Compound	Symmetry	System	Theory	Result	experimental value
Nb5GaSb2	I4/mcm	Ga 2p core level, reference: gallium, in space group 64	DFT-r2SCAN	binding energy relative to the Fermi level 1115.92 eV; core-level shift (CLS) -0.48 eV; core-level binding energy shift due to initial-state effects -0.47 eV; BE shift due to core-hole screening -0.01 eV	-
ordered Ga0.2Al0.8As0.4Sb0.6	Cm	(010) face, 6.3 Å film	DFT-HSE06	surface formation energy 0.7 J m⁻²	-
YMn2Si2	I4/mmm	-	DFT-r2SCAN	highest magnetic moment on any atom 2.38 μ_B; magnetization 0.00 T; abs(P(EF)) 0.00 %; E(lowest non-FM order) − E(FM) -28 meV per magnetic atom	ordered moment = 2.4 μB (for Mn, 80 K, neutron powder diffraction)
Al2SiS	I-42d	(110) face, 3.9 Å film	HSE06+BSE	binding energy Eb of the lowest-energy direct exciton 0.938 eV; energy of the lowest optically active exciton 1.349 eV	-